{"formula": "CuNi2Co", "sg": "#123", "xc": "PBEsol", "average volume per atom [Å³ per atom]": 10.6}
{"formula": "AlTaTi2", "sg": "#123", "xc": "mBEEF", "average volume per atom [Å³ per atom]": 16.5}
{"formula": "MgZr2Au", "sg": "P4mm", "xc": "r2SCAN", "average volume per atom [Å³ per atom]": 21.1}
{"formula": "chalcopyrite SnZnAs2", "case": "+0.5% equibiaxial strain in (001)", "xc": "LDA", "average volume per atom [Å³ per atom]": 24.4, "experiment": "unstrained SnZnAs2 (I-42d): volume 25.04 Å³/atom (diffraction)"}
{"formula": "Cd2SnSiAs4", "sg": "I-42m", "xc": "r2SCAN+SOC", "average volume per atom [Å³ per atom]": 26.1}
{"formula": "AuBiS2", "sg": "R-3m", "case": "+0.75% biaxial strain in the (0001) plane", "xc": "HSE06", "average volume per atom [Å³ per atom]": 29.0}
{"formula": "RhTi", "sg": "#65", "xc": "r2SCAN", "average volume per atom [Å³ per atom]": 14.7, "experiment": "RhTi (P4/mmm): volume 14.95 Å³/atom (diffraction)"}
{"formula": "NaO", "sg": "#12", "xc": "MACE-MPA-0 (machine-learned potential)", "average volume per atom [Å³ per atom]": 14.8, "experiment": "NaO (P-62m): volume 12.48 Å³/atom (diffraction)"}
{"formula": "Sn2ZnAu2Cu2Ni2Ba", "sg": "#65", "xc": "r2SCAN", "average volume per atom [Å³ per atom]": 20.3}
{"formula": "C20H8S2", "sg": "P21/c", "case": "at 1.5 GPa", "xc": "r2SCAN+D3(BJ)", "average volume per atom [Å³ per atom]": 9.7, "experiment": "C20H8S2 (P21/c) at ambient pressure: volume 10.75 Å³/atom (173 K, diffraction)"}
{"formula": "PdSr2H4", "sg": "#139", "xc": "r2SCAN", "average volume per atom [Å³ per atom]": 15.0}
{"formula": "Al6Ag6WMoTi2", "sg": "#69", "case": "uniaxially strained by -2.4% along [010]", "xc": "PBEsol", "average volume per atom [Å³ per atom]": 15.8}